DFT results

At the r2SCAN+U+rVV10 level, rhombohedral Cs$_{4}$Bi$_{2}$MnCl$_{12}$ (space group R$\bar{3}$m) shows a highest phonon frequency of 297 cm-1, a mean phonon frequency of 113 cm-1, a Debye temperature of the mean phonon frequency of 217 K, a widest phonon gap of 19 cm-1, a zero point energy of 21.0 meV/atom and an isochoric specific heat at 298 K of 0.320 J/(g K). At the DFT-r2SCAN level, alpha-triphosphorus pentanitride (space group C2/c) shows a highest phonon frequency of 1537 cm-1, a highest longitudinal phonon frequency at gamma of 1537 cm-1, a mean phonon frequency of 641 cm-1, a Debye temperature of the mean phonon frequency of 1229 K, a widest phonon gap of 116 cm-1 and a zero point energy of 119.1 meV/atom. At the DFT-r2SCAN level, Ru7B3 (space group P63mc) shows a highest phonon frequency of 650 cm-1, a mean phonon frequency of 273 cm-1, a Debye temperature of the mean phonon frequency of 523 K, a widest phonon gap of 157 cm-1, a zero point energy of 50.7 meV/atom and an isochoric specific heat at 298 K of 0.284 J/(g K). Measurements on Ru7B3 (P63mc) find a Debye temperature of 470.2 K (polycrystal, calorimetric, T^3 term of low-temperature specific heat). At the DFT-r2SCAN level, cubic PrCd (space group Pm$\bar{3}$m) shows a highest phonon frequency of 126 cm-1, a mean phonon frequency of 79 cm-1, a Debye temperature of the mean phonon frequency of 152 K, a widest phonon gap of 0 cm-1, a zero point energy of 14.8 meV/atom and an isochoric specific heat at 298 K of 0.194 J/(g K). According to r2SCAN+rVV10, Na3Y2ScSe6 (space group C2/m) has a highest phonon frequency of 266 cm-1, a highest longitudinal phonon frequency at gamma of 266 cm-1, a mean phonon frequency of 146 cm-1, a Debye temperature of the mean phonon frequency of 280 K, a widest phonon gap of 0 cm-1 and a zero point energy of 27.1 meV/atom. According to DFT-r2SCAN, Hg3OCl4 (space group P213) has a highest phonon frequency of 596 cm-1, a highest longitudinal phonon frequency at gamma of 596 cm-1, a mean phonon frequency of 157 cm-1, a Debye temperature of the mean phonon frequency of 301 K, a widest phonon gap of 238 cm-1 and a zero point energy of 29.1 meV/atom. At the DFT-r2SCAN level, monoclinic BaSrRhO$_{3}$ (space group C2/m) (remark: may be too low, without LO-TO splitting) shows a highest phonon frequency of 662 cm-1. According to DFT-r2SCAN, Y5Si4 (space group Pnma) has a highest phonon frequency of 350 cm-1, a mean phonon frequency of 182 cm-1, a Debye temperature of the mean phonon frequency of 349 K, a widest phonon gap of 26 cm-1, a zero point energy of 33.9 meV/atom and an isochoric specific heat at 298 K of 0.375 J/(g K). According to r2SCAN+U, K4U3MoO12 (space group I4/mmm) (remark: may be too low, without LO-TO splitting) has a highest phonon frequency of 831 cm-1. At the DFT-r2SCAN level, rhombohedral GaAl$_{7}$O$_{12}$ (space group R$\bar{3}$) shows a highest phonon frequency of 883 cm-1, a highest longitudinal phonon frequency at gamma of 883 cm-1, a mean phonon frequency of 486 cm-1, a Debye temperature of the mean phonon frequency of 932 K, a widest phonon gap of 0 cm-1 and a zero point energy of 90.4 meV/atom. At the DFT-r2SCAN level, tetragonal AgGaO$_{2}$ (silver gallium oxide) (space group I$\bar{4}$2d) shows a highest phonon frequency of 751 cm-1, a mean phonon frequency of 299 cm-1, a Debye temperature of the mean phonon frequency of 574 K, a widest phonon gap of 146 cm-1, a zero point energy of 55.7 meV/atom and an isochoric specific heat at 298 K of 0.384 J/(g K). At the DFT-r2SCAN level, tetragonal Cu$_{2}$MgO$_{4}$ (space group I4$_{1}$/a) shows a highest phonon frequency of 708 cm-1, a highest longitudinal phonon frequency at gamma of 708 cm-1, a mean phonon frequency of 385 cm-1, a Debye temperature of the mean phonon frequency of 739 K, a widest phonon gap of 34 cm-1 and a zero point energy of 71.7 meV/atom.